DFT results

- Sc3As2 in Pnma, orthorhombic: r2SCAN meta-GGA ρ_a(300 K) 220 uOhm cm, electrical resistivity along the b axis at room temperature 44 uOhm cm, c-axis resistivity at room temperature 150 uOhm cm
- MnCu3 in Pm-3m, cubic: DFT (PBEsol) ρ_a(300 K) 13 uOhm cm, c-axis resistivity at room temperature 21 uOhm cm
- HfTiN2 in I41/amd: r2SCAN meta-GGA ρ_a(300 K) 24 uOhm cm, c-axis resistivity at room temperature 32 uOhm cm
- NdRh2P2 in P4/nmm, tetragonal: r2SCAN meta-GGA ρ_a(300 K) 41 uOhm cm, c-axis resistivity at room temperature 83 uOhm cm
- ZrIn2 in I41/amd: r2SCAN meta-GGA ρ_a(300 K) 22 uOhm cm, c-axis resistivity at room temperature 29 uOhm cm
- LaRhIr in Imma, orthorhombic: PBEsol + SOC ρ_a(300 K) 61 uOhm cm, electrical resistivity along the b axis at room temperature 68 uOhm cm, c-axis resistivity at room temperature 71 uOhm cm
- Sc4Se3S in Cmmm, orthorhombic: r2SCAN meta-GGA ρ_a(300 K) 84 uOhm cm, electrical resistivity along the b axis at room temperature 61 uOhm cm, c-axis resistivity at room temperature 47 uOhm cm
- LuB2C2 in P4/mbm, tetragonal: r2SCAN meta-GGA ρ_a(300 K) 19 uOhm cm, c-axis resistivity at room temperature 20 uOhm cm
- BaAuGe3 in I4mm, tetragonal: PBEsol + SOC ρ_a(300 K) 14 uOhm cm, c-axis resistivity at room temperature 64 uOhm cm
- NaAlSi in P4/nmm: r2SCAN meta-GGA ρ_a(300 K) 96 uOhm cm, c-axis resistivity at room temperature 3400 uOhm cm; vs expt.: resistivity 900 μΩ cm (anti-PbFCl type, tetragonal, single crystal, in the basal plane, 300 K, four-terminal resistivity), resistivity 19700 μΩ cm (tetragonal anti-PbFCl type, along c, 300 K, electrical transport)
- Y2VIr3 in R-3m, rhombohedral: r2SCAN meta-GGA ρ_a(300 K) 21 uOhm cm, c-axis resistivity at room temperature 12 uOhm cm
- ErCuSb2 in P4/nmm, tetragonal: r2SCAN meta-GGA ρ_a(300 K) 14 uOhm cm, c-axis resistivity at room temperature 92 uOhm cm
- ScZrNi2Al4 in Amm2, orthorhombic: r2SCAN meta-GGA ρ_a(300 K) 63 uOhm cm, electrical resistivity along the b axis at room temperature 12 uOhm cm, c-axis resistivity at room temperature 16 uOhm cm
- Nb3B2 in P4/mbm, tetragonal: r2SCAN meta-GGA ρ_a(300 K) 11 uOhm cm, c-axis resistivity at room temperature 6.4 uOhm cm; vs expt.: resistivity 45 μΩ cm (300 K)
- Nb7Ru in I4/mmm, tetragonal: r2SCAN meta-GGA ρ_a(300 K) 11 uOhm cm, c-axis resistivity at room temperature 18 uOhm cm
- RuRh2Ga3 in P4/mmm, tetragonal: r2SCAN meta-GGA ρ_a(300 K) 9.2 uOhm cm, c-axis resistivity at room temperature 8.4 uOhm cm
- Rb2Au3 in Immm, orthorhombic: r2SCAN meta-GGA ρ_a(300 K) 16 uOhm cm, electrical resistivity along the b axis at room temperature 11 uOhm cm, c-axis resistivity at room temperature 72 uOhm cm
- Zr5ZnSb3 in P63/mcm, hexagonal: r2SCAN meta-GGA ρ_a(300 K) 55 uOhm cm, c-axis resistivity at room temperature 38 uOhm cm